formula & symmetry & case & functional & remark & calculated E_g [eV] & lab value \\
\hline
rocksalt strontium telluride & - & - & DD-RSH-CAM with spin-orbit coupling & - & 2.68 & smallest direct gap = 3.6 eV (optical spectroscopy) \\
magnesium silicide & Fm-3m & - & DFT (PBEsol) & doubtful: the gap is so narrow that the bands may be crossed or inverted & 0.11 & band gap = 0.77 eV (extrapolated to 0 K) \\
Pt2ScY & P63/mmc & - & r2SCAN meta-GGA & - & 0.00 & - \\
calcium azide & C2/m & - & HSE06 hybrid DFT & - & 5.16 & - \\
F5RbTi & P4/mmm & - & r2SCAN+U & - & 4.72 & - \\
wurtzite gallium nitride (10-10) surface & P63mc & 5.5 Å film & PBE0@PBE & - & 3.85 & bulk GaN (hexagonal, P63mc): band gap = 3.4 eV \\
potassium calcium iodide & R-3 & - & HSE06 hybrid DFT & - & 5.30 & - \\
sodium indate & R-3m & - & HSE06@PBE & - & 3.52 & band gap = 3.9 eV (rhombohedral delafossite, powder, diffuse reflectance spectroscopy) \\